Computed values

MACE-MPA-0+D3(BJ) (machine-learned potential) gives AgAu3Cs6I2 (I4mm) a transverse speed of sound in a polycrystal of 1.129 km/s and an elastic Debye temperature of 108.2 K.
PBEsol predicts that As2Ga4PSb (P-4m2) has a transverse speed of sound in a polycrystal of 2.814 km/s and an elastic Debye temperature of 325.3 K.
PET-OMAD-S (machine-learned potential) gives ordered NbW0.5Mo4.5 (Immm) a transverse speed of sound in a polycrystal of 2.836 km/s and an elastic Debye temperature of 378.8 K.
PBEsol gives HIRb2Se (P21/m) a transverse speed of sound in a polycrystal of 1.167 km/s and an elastic Debye temperature of 117.6 K.
r²SCAN gives Cu2CdSiS2Se2 (C2) a transverse speed of sound in a polycrystal of 2.409 km/s and an elastic Debye temperature of 293.0 K.
GAM predicts that YGaAl2N4 (Pmm2) has a transverse speed of sound in a polycrystal of 4.011 km/s and an elastic Debye temperature of 570.8 K.
PET-OMat-S (machine-learned potential) predicts that Al3IrRh2Ru3Ti3 (Imm2) has a transverse speed of sound in a polycrystal of 3.522 km/s and an elastic Debye temperature of 482.7 K.
PBEsol predicts that IrO6Sr2Zr (C2/m) has a transverse speed of sound in a polycrystal of 2.648 km/s and an elastic Debye temperature of 379.5 K.
PBEsol gives Ag2Br2HgI2 (P1) a transverse speed of sound in a polycrystal of 0.928 km/s and an elastic Debye temperature of 96.39 K.
PET-OMat-S (machine-learned potential) predicts that Al3CuNiPt3 (I4mm) has a transverse speed of sound in a polycrystal of 2.112 km/s and an elastic Debye temperature of 291.1 K.
SevenNet-l3i5 (machine-learned potential) gives Cu4InTe8Tl3 (C2) a transverse speed of sound in a polycrystal of 1.403 km/s and an elastic Debye temperature of 148.3 K.
In the lab, Rh0.75Ru0.25 (alloy, Fm-3m) shows a Debye temperature of 396.9 K (calorimetric, from 1.4 to 4.2 K data, low-temperature specific heat). PET-OMAD-S (machine-learned potential) gives RuRh3 (Pm-3m) a transverse speed of sound in a polycrystal of 3.849 km/s and an elastic Debye temperature of 534.1 K.
PBEsol predicts that Co2Mg3Mn (P4/mmm) (constrained to the MnCo2Tl3 lattice) has a transverse speed of sound in a polycrystal of 2.466 km/s and an elastic Debye temperature of 316.3 K.
PBEsol predicts that HgS3Zn2 (Cmc21) has a transverse speed of sound in a polycrystal of 2.189 km/s and an elastic Debye temperature of 265.0 K.
When MgO3Ti (R-3) is measured, the Debye temperature is 687 K (from elastic constants, from the density and sound velocities measured by Liebermann). When MgO3Ti (ilmenite structure, R-3) is measured, the transverse speed of sound is 4.49 km/s (polycrystal). r²SCAN predicts that MgO3Ti (Cmcm) has a transverse speed of sound in a polycrystal of 4.087 km/s and an elastic Debye temperature of 641.2 K.
PET-MAD-S 1.6 (machine-learned potential) predicts that LaYTl2Te3S (Pm) has a transverse speed of sound in a polycrystal of 1.620 km/s and an elastic Debye temperature of 163.5 K.